Calculated properties

Formula & Symmetry & Case & measured & Theory & Cell volume per atom [Å³/atom] \\
\hline
Ca$_{2}$PdZrO$_{6}$ & Pmma & - & - & DFT (r2SCAN) & 11.9 \\
Zr$_{2}$Te$_{3}$S$_{3}$ & Pm & - & - & r2SCAN+rVV10 & 26.1 \\
Tl$_{3}$La$_{2}$YS$_{6}$ & C2/m & - & - & r2SCAN+rVV10 & 27.8 \\
bismuth dioxide & C2/c & - & volume 13.98 Å³/atom (diffraction) & PET-OMat-S (machine-learned potential) & 14.9 \\
NbPdZn$_{2}$ & P4/mmm & - & - & DFT (PBEsol) & 14.6 \\
Pb$_{2}$MgSe$_{3}$ & Immm & - & - & DFT (r2SCAN) & 26.6 \\
strontium peroxide & Cmcm & +0.75% strain applied along the [001] axis & unstrained SrO2 (I4/mmm): volume 13.76 Å³/atom (diffraction) & DFT (PBEsol) & 17.1 \\
half-Heusler DyNiSb & - & - & volume 20.92 Å³/atom (diffraction) & DFT (r2SCAN) & 20.9 \\
Pr$_{3}$MnBi$_{5}$ & P6$_{3}$/mcm & - & volume 28.43 Å³/atom (193 K, diffraction) & r2SCAN+rVV10 & 29.1 \\
rhombohedral graphite (carbon) & R$\bar{3}$m & +1% strain applied along the [11$\bar{2}$0] axis & unstrained C (R-3m): volume 8.74 Å³/atom (diffraction) & rev-vdW-DF2 & 8.8 \\
Hf5Ge2Sb2 & Cmce & - & - & DFT (r2SCAN) & 20.6 \\
Sc$_{4}$GaS$_{3}$ & I4/mmm & - & - & DFT (r2SCAN) & 18.6 \\